Simulation summary

crystal  space group  case  functional  remark  result  experiment
Na3ICl2  C2/c, no. 15  -  PBE  -  volume 32.4 Å³/atom  -
NbW2  I4/mmm  -  PBE+SOC  -  calculated band gap 0.00 eV  -
TlTaS2  P6_3/mmc, no. 194  -  rev-vdW-DF2  -  formation energy -0.95 eV/atom  -
Li2NbBiO6  R3, no. 146  -  HSE06@PBE  -  calculated smallest direct gap 3.110 eV  -
Tl2CdGeSe4  I-42m, no. 121  -  r2SCAN+rVV10  -  formation energy -0.53 eV/atom  -
CrB-type NbB  Cmcm  -0.5% uniaxial strain along [010]  SevenNet-0 (machine-learned potential)  without LO-TO splitting  highest zone-center phonon 587 cm-1  -
MgCd2Te3  I-4m2  -  PBEsol  -  hole mass (harmonic mean over directions) 0.231 m_e  -
PbAs2O6  P-31m, no. 162  in the unit cell of PbSb2O6  HSE06@PBE  -  calculated band gap 1.74 eV  -
ZnGeN2  R-3m, no. 166  (0001) biaxial strain, ε = -0.5%  PBEsol  -  lattice constant a 2.940 Å; lattice constant c 15.09 Å; density 7.325 g/cm³; mean distance to the nearest neighbour 2.071 Å; shortest distance from Ge to its first shell of neighbours 2.026 Å; longest distance from Ge to its first shell of neighbours 2.026 Å  -
AgCuAl2  Fm-3m, no. 225  in the unit cell of RhCuAl2  PBEsol  -  mean distance to the nearest neighbour 2.573 Å; mean distance from the Ag site to its 8 nearest neighbours 2.573 Å  -
CrMoN2  P-3m1, no. 164  -  MACE-MPA-0 (machine-learned potential)  without LO-TO splitting  highest zone-center phonon 593 cm-1  -
α-Hf  -  at 3 gigapascals  PBE  -  lowest optical phonon at the zone centre (negative if imaginary) 83.07 cm⁻¹  -
Pt2Al3  P-3m1  on the lattice of Pt2Cu3  PBEsol  -  density of states within about 0.2 eV of the Fermi level 0.166 states/eV per atom  -
Li6AlMoO7F  F-43m, no. 216  -  r2SCAN  -  magnetic moment 0.00 μB/atom  -
Ruddlesden-Popper Cs2CdCl4  -  -  PBEsol  -  volume 32.8 Å³/atom  volume = 33.36 Å³/atom (diffraction)
La2Ni5C3  P4/mbm, no. 127  -  r2SCAN+rVV10  -  volume 13.6 Å³/atom  volume = 13.98 Å³/atom (diffraction)
KF·2H2O  P4mm, no. 99  -  r2SCAN+rVV10  -  magnetic moment 0.00 μB/atom  -
SiGe  R-3m  -  PBEsol  -  elastic constant C33 172.5 GPa; elastic constant C44 50.49 GPa; Poisson's ratio (Hill average) 0.220; Vickers hardness (empirical estimate) 8.478 GPa; longitudinal speed of sound in a polycrystal 6.309 km/s; transverse speed of sound in a polycrystal 3.782 km/s  -
BaBeSiO4  P2_13, no. 198  -  r2SCAN  -  calculated band gap 5.45 eV  -
Na2SrPb  Pnma, no. 62  -  r2SCAN  -  density 4.17 g/cm³; energy above competing phases -16 meV/atom; cohesive energy 2.10 eV/atom; states at Fermi level 0.01 per eV per atom  -
Li3AlP2  I-42d, no. 122  -  PBEsol, harmonic  -  lowest optical phonon at Γ (negative if imaginary) by PBEsol 178 cm⁻¹; highest phonon at Γ without the LO shift by PBEsol 486 cm⁻¹; lowest phonon among the waves that double the cell (negative if imaginary) by PBEsol 121 cm⁻¹; most imaginary phonon (negative, or 0 if there is none) by PBEsol 0 cm⁻¹; top of the phonon spectrum by PBEsol 486 cm⁻¹; mean phonon frequency by PBEsol 304 cm⁻¹  -
Li2Si3B2O10  C2, no. 5  -  PBE0  -  volume 10.2 Å³/atom  -
Ca2AsBr  R-3m, no. 166  -  PBEsol  -  calculated band gap 1.30 eV  -
HfTi2NbN4  P-6m2, no. 187  -  r2SCAN  -  lowest optical phonon at the zone centre (negative if imaginary) 92.69 cm⁻¹  -
RbLiS  P4/nmm, no. 129  -  LDA  -  volume 21.6 Å³/atom  volume = 23.67 Å³/atom (diffraction)
LiGeON  Pca21  -  r2SCAN+rVV10  -  magnetic moment 0.00 μB/atom  -
rock-salt SrTe  Fm-3m, no. 225  at 4 gigapascals  LDA  -  calculated band gap 1.47 eV  SrTe (Fm-3m) at ambient pressure: smallest direct gap = 3.6 eV (optical spectroscopy)
A15 V3Sn  -  -  PBE  -  lowest optical phonon at the zone centre (negative if imaginary) 86.52 cm⁻¹  -
BaLa2S4  I-42d, no. 122  -  r2SCAN  -  electronic permittivity 6.51; lowest optical vibration 70 cm⁻¹; highest vibration at Γ, with the longitudinal shift 300 cm⁻¹  -
Ac2Au2In  P4/mbm  -  r2SCAN  -  magnetic moment 0.00 μB/atom  -
Pb3Se2Te  P-3m1, no. 164  -  HSE06  -  calculated band gap 0.84 eV  -
Al3AsSb2  P3m1, no. 156  -  LAK  without LO-TO splitting  highest zone-center phonon 364 cm-1  -